With DFT-HSE06, we obtain for InGa$_2$B$_2$As$_5$ (R3m, no. 160) a formation energy from the elements of -0.01 eV atom⁻¹. Calculations on ScCo$_3$Ge$_2$ (C2/m, no. 12) with DFT-r2SCAN yield a formation energy from the elements of -0.34 eV atom⁻¹. Calculations on Ag6Mo10O33 (P-1) with r2SCAN+rVV10 yield a formation energy from the elements of -1.76 eV atom⁻¹. With DFT-PBEsol, we obtain for Cu$_6$BSn$_2$ (Fm$\bar{3}$m, no. 225) a formation energy from the elements of 0.16 eV atom⁻¹. Calculations on ScZrFeCo (F$\bar{4}$3m, no. 216) with DFT-r2SCAN yield a formation energy from the elements of -0.15 eV atom⁻¹. With DFT-r2SCAN, we obtain for Ca$_2$VO$_3$(AsO$_4$) (Cm, no. 8) a formation energy from the elements of -2.65 eV atom⁻¹. With r2SCAN+U, we obtain for RbNp2Cl11 (Ibam) a formation energy from the elements of -1.76 eV atom⁻¹. Calculations on LiAu4 (Immm) with DFT-PBEsol yield a formation energy from the elements of -0.24 eV atom⁻¹. Calculations on K$_2$PdTe$_2$ (Immm, no. 71) with r2SCAN+rVV10 yield a formation energy from the elements of -0.93 eV atom⁻¹. Calculations on RbLiRe$_2$O$_8$ (C2/m, no. 12) with DFT-r2SCAN yield a formation energy from the elements of -1.98 eV atom⁻¹. Calculations on CdI2Cl8 (C2/c) with r2SCAN+rVV10 yield a formation energy from the elements of -0.62 eV atom⁻¹. With DFT-r2SCAN, we obtain for Ti$_2$Os$_4$SnSi (P4/mmm, no. 123) a formation energy from the elements of -0.48 eV atom⁻¹. With r2SCANh, we obtain for YNiAl$_2$ (Cmcm, no. 63) a formation energy from the elements of -0.70 eV atom⁻¹. In the lab, MoTe2 (P21/m) shows a formation enthalpy of -84 kJ/mol (powder, 298.15 K, quoted from O'Hare and Hope). With r2SCAN+rVV10, we obtain for MoTe2 (P21/m) a formation energy from the elements of -0.29 eV atom⁻¹. Calculations on a sheet of Bi3S4 (R-3m) (1 layer) with HSE06+D3(BJ) (remark: doubtful: it includes the strain energy of another functional's geometry) yield a formation energy from the elements of -0.30 eV atom⁻¹. With DFT-r2SCAN, we obtain for Ag$_7$Sn (Fm$\bar{3}$m, no. 225) a formation energy from the elements of 0.01 eV atom⁻¹. As measured, VO2 (distorted TiO2 type, P21/c) has a formation enthalpy of -718 kJ/mol. Calculations on VO$_2$ (I4/m, no. 87) with r2SCAN+U yield a formation energy from the elements of -2.40 eV atom⁻¹. With DFT-r2SCAN, we obtain for Y$_4$Pd$_{12}$Al (Im$\bar{3}$m, no. 229) a formation energy from the elements of -0.94 eV atom⁻¹. With r2SCAN+SOC, we obtain for HfNb$_5$N$_6$ (P$\bar{6}$m2, no. 187) a formation energy from the elements of -1.39 eV atom⁻¹. Calculations on LaYMo$_2$B$_2$N$_2$ (P4mm, no. 99) with revTPSS yield a formation energy from the elements of -0.88 eV atom⁻¹. Calculations on La$_2$Mg$_2$Sb$_3$ (C2/m, no. 12) with r2SCAN+rVV10 yield a formation energy from the elements of -0.99 eV atom⁻¹. Calculations on NiTi$_2$V$_2$N$_3$ (P3, no. 143) with DFT-r2SCAN yield a formation energy from the elements of -1.32 eV atom⁻¹. Calculations on Ba2CaSb2 (I-42d) with r2SCAN+rVV10 yield a formation energy from the elements of -1.22 eV atom⁻¹. With DFT-PBEsol, we obtain for Mn3Sn (Pm-3m) (remark: not the ground state) a formation energy from the elements of 0.19 eV atom⁻¹. Calculations on Cs$_3$MoO$_3$Cl$_3$ (R3, no. 146) with DFT-r2SCAN yield a formation energy from the elements of -2.12 eV atom⁻¹. With SevenNet-l3i5 (machine-learned potential), we obtain for BaY$_2$Hg$_4$ (Immm, no. 71) a formation energy from the elements of -0.47 eV atom⁻¹. With DFT-r2SCAN, we obtain for Ta$_6$VMo$_5$ (Immm, no. 71) a formation energy from the elements of -0.18 eV atom⁻¹. With DFT-HSE06, we obtain for Tl$_3$AsS$_4$ fangite a formation energy from the elements of -0.35 eV atom⁻¹. With DFT-r2SCAN, we obtain for BaSr$_2$CaPd (P4/mmm, no. 123) a formation energy from the elements of -0.28 eV atom⁻¹. Calculations on K2In2BiSb (P4/nmm) with DFT-PBEsol yield a formation energy from the elements of -0.30 eV atom⁻¹. With r2SCAN+rVV10, we obtain for Bi$_3$ScSe$_6$ (P2$_1$/m, no. 11) a formation energy from the elements of -0.73 eV atom⁻¹. Calculations on Ta5Se2 (I4/mmm) with r2SCAN+D4 yield a formation energy from the elements of -0.47 eV atom⁻¹.